1. Ba4LaSbTe4 (space group #139): r²SCAN+rVV10 crystallographic density Dx 5.32 g/cm3, E_hull (compound itself excluded from the hull) 51 meV atom⁻¹, cohesive energy per atom 4.54 eV per atom
2. stannite-type CuZn2GaS4: HSE theoretical Eg 2.63 eV
3. Ca(SCN)2 (space group #14): r²SCAN εs 6.1
4. BaS3 (space group #113): r²SCAN formation enthalpy -1.28 eV per atom
5. Li8SiGeO8 (space group #38), uniaxially strained by +1% along [010]: HSE theoretical Eg 6.26 eV
6. Na2V2B2O9 (space group #148): r²SCAN mean atomic volume 13.1 Å³ per atom
7. AgAuSn2 (space group #164): GGA-PBE formation enthalpy -0.10 eV per atom
8. Ca8Si19O40F12 (space group P1): GGA-PBEsol (remark: without LO-TO splitting) highest-frequency Γ mode without LO–TO splitting 1201 cm^-1
9. antifluorite Na2S, ε_biax = +2% in the (001) plane: LDA mean atomic volume 22.6 Å³ per atom; vs experiment: unstrained Na2S (Fm-3m): volume 23.39 Å³/atom (diffraction)
10. YSc3Ge2C (space group #107): r²SCAN net spin moment 0.00 Bohr magnetons per atom
11. LiHgP (space group #216): HSE theoretical Eg 0.00 eV
12. CsBrF2 (space group #123): HSE mean atomic volume 27.6 Å³ per atom
13. AlSb, uniaxially strained by +0.75% along [111]: PET-OMat-S (machine-learned potential) mean atomic volume 30.4 Å³ per atom; vs experiment: unstrained AlSb (F-43m): volume 28.86 Å³/atom (diffraction)
14. rock-salt GeS (space group Fm-3m): r²SCAN formation enthalpy -0.15 eV per atom; vs experiment: GeS (Pnma): formation enthalpy -0.358 eV/atom (298 K)
15. Na2Y2CdTe5 (space group #156): HSE theoretical Eg 1.81 eV
16. Hf2S (space group #194): r²SCAN+D4 mean atomic volume 19.3 Å³ per atom